Simulation summary

[r²SCAN] Zr3CoNi2Al3 (space group P-62m): bulk modulus = 149 GPa
[r²SCAN] CuO6Pd2Pt (space group Cmmm, no. 65): bulk modulus = 201 GPa
[r²SCAN] Ru2ZnZr3 (space group P4/mmm, no. 123): bulk modulus = 159 GPa
[r²SCAN] Cu4P10Sn (space group R3m, no. 160): bulk modulus = 66 GPa
[r²SCAN] AgCa3Zn (space group P21/m, no. 11): bulk modulus = 31 GPa
[r²SCAN] C11b tungsten silicide: bulk modulus = 235 GPa; vs experimental value: bulk modulus 222 GPa
[r²SCAN+U] CaO5V2 (space group Pmmn, no. 59): bulk modulus = 80 GPa
[r²SCAN+rVV10] As8Ir8Se5Te3 (space group P1, no. 1): bulk modulus = 164 GPa
[r²SCAN+rVV10] Cd7Te8Zn (space group F-43m, no. 216): bulk modulus = 44 GPa
[PBEsol] AlAsInP (space group P3m1, no. 156): bulk modulus = 69 GPa
[r²SCAN+rVV10] 3R-niobium(IV) sulfide (space group R3m, no. 160): bulk modulus = 51 GPa; vs experimental value: bulk modulus 57 GPa (3-layer polytype, powder X-ray diffraction in a diamond anvil cell to 14 GPa)
[r²SCAN] As2C2Hf3Ta (space group P3m1, no. 156): bulk modulus = 194 GPa
[r²SCAN] Bi2Pd4Sb2Zr3 (space group I-42m, no. 121): bulk modulus = 105 GPa
[r²SCAN] CaCu6Si2 (space group P4/mmm, no. 123): bulk modulus = 118 GPa
[r²SCAN] MgSc6Zn5 (space group Immm, no. 71): bulk modulus = 75 GPa
[r²SCAN+U] CuGd3O6 (space group P-1, no. 2): bulk modulus = 137 GPa
[r²SCAN] C2HfNbTa2 (space group P-1, no. 2): bulk modulus = 222 GPa
[r²SCAN+U] Bi2CuMnO6 (space group C2, no. 5): bulk modulus = 116 GPa
[r²SCAN+rVV10] Cd4ZnO5 (space group Cmc21): bulk modulus = 140 GPa
[r²SCAN] Ag2InGaTe4 (space group I-4): bulk modulus = 44 GPa
[r²SCAN] Al3HfNi3Zr2 (space group Amm2, no. 38): bulk modulus = 151 GPa
[PBEsol] Ag2Ba (space group P6/mmm, no. 191): bulk modulus = 39 GPa
[r²SCAN] Mo2Ta (space group I4/mmm, no. 139): bulk modulus = 253 GPa
[r²SCAN] O4Y2 (space group C2/m, no. 12): bulk modulus = 149 GPa